formula  space group  case  functional  remark  result  measured
Mg<sub>2</sub>CdSe<sub>3</sub>  I-4m2  -  r2SCAN+rVV10  -  total magnetic moment per atom 0.00 μ_B/atom  -
Ta<sub>2</sub>MoGa  P4/mmm  -  r2SCAN meta-GGA  -  Mo quadrupolar coupling constant C<sub>Q</sub> (absolute value) 3.81 MHz; highest zero-field quadrupole resonance frequency of the Mo nuclei 1.14 MHz; V<sub>zz</sub>(Ga) -1.56 ×10²¹ V/m²; Ga-site field-gradient asymmetry parameter 0.00; Ga quadrupolar coupling constant C<sub>Q</sub> (absolute value) 6.45 MHz; highest zero-field quadrupole resonance frequency of the Ga nuclei 3.22 MHz  -
zincospiroffite (Zn<sub>2</sub>Te<sub>3</sub>O<sub>8</sub>)  -  N substitutional on O, 8f (0.24, 0.52, 0.46), growth conditions giving the lowest defect formation energy  r2SCAN with HSE06 band edges  -  formation energy with the Fermi level at midgap 2.71 eV  -
N (elemental nitrogen)  C2/c  +1% axial strain in the [001] direction  TASK  -  calculated direct band gap 8.655 eV  N2 (Pa-3): optical gap 8.5 eV (film, 6 K, VUV absorption)
PrOBr (praseodymium oxide bromide)  P4/nmm  Mg substitutional on Pr, under the most favorable growth conditions for the defect  r2SCAN+rVV10 with HSE06 band edges  -  formation energy in the +1 charge state with the Fermi level at the valence band maximum 2.84 eV; formation energy in the 0 charge state with the Fermi level at the valence band maximum 3.01 eV; formation energy in the -1 charge state with the Fermi level at the valence band maximum 3.72 eV  -
ZnCd<sub>2</sub>Al<sub>3</sub>Bi<sub>3</sub>S<sub>3</sub>  Cm  -  r2SCAN meta-GGA  -  mean distance d<sub>avg</sub> of the 4 nearest atoms from the S site 2.534 Å  -
Ra<sub>2</sub>NbMoO<sub>6</sub>  Fm-3m  -  r2SCAN+U  -  total magnetic moment per atom 0.00 μ_B/atom  -
BaNd<sub>2</sub>In<sub>2</sub>O<sub>7</sub>  P4<sub>2</sub>/mnm  calculated at 300 K  r2SCAN meta-GGA  -  ω at 50% κ<sub>ph</sub> accumulation 44 cm-1; ω at 90% κ<sub>ph</sub> accumulation 176 cm-1  -
CeTa3S6  R32  temperature: 300  Boltzmann equation in r2SCAN  -  r2SCAN average phonon linewidth-to-frequency ratio at room temperature 0.3 %; proportion of κ<sub>L</sub> due to wave-like phonon tunnelling at room temperature (Boltzmann equation, r2SCAN) 0.43 %  -
Sc<sub>2</sub>PtAuGe<sub>2</sub>  P3m1  -  r2SCAN meta-GGA  -  real part of the dielectric constant at a wavelength of 633 nm 15; ε″(633 nm) 21  -
DyMoO4Cl  C2/m  Mn on Mo's site  r2SCAN with HSE06 band edges  further charges may be stable  full width at half maximum of the emission band at room temperature for electron capture at charge 0 0.65 eV  -
Sr2IrCu3Ga4  P-4m2  -  r2SCAN meta-GGA  -  reflectance at 450 nm 58 %; reflectance at 550 nm 65 %; reflectance at 633 nm 70 %; reflectance at 650 nm 71 %  -
CsYCdTe<sub>3</sub>  Cmcm  calculated at 300 K  r2SCAN+rVV10  -  median speed of heat-carrying phonons along the highest-κ direction 1.1 km/s; κ-weighted median phonon lifetime for transport along the most conductive direction 11 ps  -
HfBaSi3O9  P-6c2  antisite Si on the Hf sublattice (Si_Hf)  r2SCAN with HSE06 band edges  -  number of unpaired electrons in the +1 charge state 1; number of unpaired electrons in the 0 charge state 0.00  -
Ni<sub>7</sub>B<sub>3</sub>  P6<sub>3</sub>mc  -  r2SCAN meta-GGA  -  ΔH<sub>f</sub> -0.26 eV per atom  -
Ca<sub>2</sub>P<sub>6</sub>O<sub>17</sub>  P2<sub>1</sub>  -  r2SCAN meta-GGA  -  electron DOS effective mass 0.58 mₑ; effective density of states at the conduction band edge at room temperature 1.1e+19 cm^-3; E<sub>CB2</sub> − E<sub>CB1</sub> 0.28 eV; m<sub>h</sub>* 9.2 mₑ; valence band DOS mass 8.9 mₑ; effective density of states at the valence band edge at room temperature 6.7e+20 cm^-3  -